First-principles data

crystal & space group & case & theory & result & expt. \\
\hline
rhombohedral neodymium aluminate & - & 600 K & r2SCAN meta-GGA & lattice thermal conductivity (a) 3.9 W/(m K); lattice thermal conductivity (b) 3.9 W/(m K); lattice thermal conductivity (c) 5.5 W/(m K) & - \\
BaCa2Ti2H14 & I4/mmm & at 300 K & r2SCAN meta-GGA & lattice thermal conductivity 7.9 W/(m K); isotopically pure lattice thermal conductivity 8.1 W/(m K); lattice thermal conductivity in 100 nm grains 4.6 W/(m K); lattice thermal diffusivity 4.6 mm²/s; isochoric heat capacity 1.72 MJ/(m³ K); heat capacity weighted anharmonic linewidth percent of frequency 1.3 & - \\
AgGaSnS4 & I-4, tetragonal & 300 K & r2SCAN+rVV10 & lattice thermal conductivity 2.6 W/(m K); isotopically pure lattice thermal conductivity 2.6 W/(m K); lattice thermal conductivity in 100 nm grains 1.6 W/(m K); lattice thermal diffusivity 1.6 mm²/s; isochoric heat capacity 1.59 MJ/(m³ K); heat capacity weighted anharmonic linewidth percent of frequency 1.5 & - \\
FeIn2S4 (iron indium sulfide) & I-42m, tetragonal & 300 K & r2SCAN+rVV10 & lattice thermal conductivity (a) 8.1 W/(m K); lattice thermal conductivity (b) 8.1 W/(m K); lattice thermal conductivity (c) 7.5 W/(m K) & FeIn2S4 (Fd-3m): thermal conductivity = 3.6 W/(m K) (polycrystal, 98% dense, 300 K, PPMS thermal transport option and laser flash) \\